HK5Mo3O12 (P-1) | DFT-r2SCAN | volume 16.9 Å³/atom
Cl6In2TlV (P2_1/c) | r2SCAN+U+rVV10 | volume 26.9 Å³/atom
SSc4Se5 (C2/m) | PET-MAD-S 1.6 (machine-learned potential) | volume 23.7 Å³/atom
Cs6NiAs2 (Cmcm) | DFT-r2SCAN | volume 72.1 Å³/atom
thallous sulfide (P-3m1) | HSE06+D3 | volume 29.0 Å³/atom; vs measured: volume 28.71 Å³/atom (diffraction)
Pd4Si (Cmmm) | DFT-r2SCAN | volume 15.2 Å³/atom
beta-lithium orthotantalate, -1% strain applied along the [100] axis | DFT-r2SCAN | volume 9.3 Å³/atom; vs measured: unstrained Li3TaO4 (C2/c): volume 9.39 Å³/atom (diffraction)
Ba2CoO6Sb (Fm-3m) | DFT-r2SCAN (remark: not the ground state) | volume 13.2 Å³/atom
Pt6RhTi (P4/mmm) | DFT-r2SCAN | volume 15.0 Å³/atom
AlCdRhS4 (P4_122) | DFT-r2SCAN | volume 19.1 Å³/atom
MnScSi (Pnma) | PET-OMat-S (machine-learned potential) | volume 15.7 Å³/atom
Ga8Ni3Pd (Pm-3m) | DFT-r2SCAN | volume 15.4 Å³/atom